Formula; Space group; System; Theory; Remark; Result; expt.
MgZn2S2Te; P3m1; -; mBJ; -; hole mass (harmonic mean over directions) 0.394 m_e; -
Fm-3m BaSe(100) on P-3m1 La2O3(0001); -; -; r2SCAN+rVV10; -; "work of separation 0.643 J/m²; shortest distance across 2.64 Å; interface dipole -0.237 eV"; -
Sc substituting for Al or Ga at the Al0.25Ga0.75N/GaN(0001) interface; -; 2.85 x 10^14 cm^-2; r2SCAN; -; energy relative to the main interface site (in place of Al, in the interior of Al0.25Ga0.75N) 0.09 eV; -
CoCrFeO4; Imma; neutral oxygen monovacancy (V_O) (next to 1 Co, 2 Cr and 1 Fe), calculated in a cell of 28 atoms; PBEsol; not the ground state; "density of states within about 0.4 eV of the Fermi level 0.640 states/eV per atom; spin polarisation near the Fermi level -39.99 %; net spin moment of the cell 27.99 μB; largest spin moment on one atom 3.350 μB"; -
Mg2PdO4; Cmmm; T/K = 600; r2SCAN; -; "median speed (heat carriers along the worst direction) 3.0 km/s; median lifetime (heat carriers along the worst direction) 6.8 ps"; -
K4Bi2Si2O7(CO3)2; R-3m; (0001) slab, against: Si; HSE06, as a correction to r2SCAN+rVV10; the crystal distorts in a learned potential; "surface ionisation energy by HSE06 5.67 eV; surface electron affinity by HSE06 0.55 eV"; -
Ba2YAg5Se6; C2/m; -; r2SCAN+rVV10; -; "shear modulus 21.0 GPa; Young's modulus 55.8 GPa; Poisson ratio 0.33; density 6.46 g/cm³; hydrostatic bulk modulus 52.0 GPa; universal anisotropy index 0.71"; -
Mg14NbBi; P-6m2; -; r2SCAN; -; "mean Bader basin volume (Mg) 16.0 Å³; mean Bader basin volume (Nb) 79.2 Å³; mean Bader basin volume (Bi) 51.6 Å³"; -
marcasite FeTe2; -; at a pressure of 4.5 GPa; HSE06; -; calculated band gap 1.1 eV; FeTe2 (Pnnm) at ambient pressure: band gap 0.35 eV (electrical transport)
WRuCoAl9; R3; -; PET-OMat-S (machine-learned potential); -; lowest optical phonon at the zone centre (negative if imaginary) 90.49 cm⁻¹; -
CsMn2GeCl8; P-3; -; r2SCAN+U+rVV10; -; "effective density of valence states at 300 K 8.6e+20 per cm³; distance to the next valence band of its spin 0.90 eV; distance to the valence top of the other spin 0.58 eV"; -
C40 CrSi2; P6222; -0.5% uniaxial strain along [0001]; SevenNet-l3i5 (machine-learned potential); -; lowest optical phonon at the zone centre (negative if imaginary) 119.5 cm⁻¹; -
TiTaSi; Fmmm; -; phonons alone in r2SCAN, at 300 K; -; mean free path of electrons at 300 K in r2SCAN 5.2 nm; -
cubic GeTe; Fm-3m; -; HSE06 + spin-orbit coupling; -; "undoped Seebeck coefficient with scattering by density of states (300 K) 342 μV/K; undoped Seebeck coefficient with scattering by density of states (600 K) 186 μV/K; undoped Seebeck coefficient with scattering by density of states (900 K) 120 μV/K"; -
KNbS2; P63/mmc; -; r2SCAN; -; calculated band gap 0.8 eV; -
amorphous InGaZnO4; -; interstitial Ni, mean over sites; HSE06; "this method missed its lab check; a learned potential made the glass"; "vertical level above valence band (charge +3 to +2) 1.97 eV; vertical level below conduction band (charge +3 to +2) 0.72 eV; vertical level above valence band (charge +1 to +2) 1.20 eV; vertical level below conduction band (charge +1 to +2) 1.51 eV"; -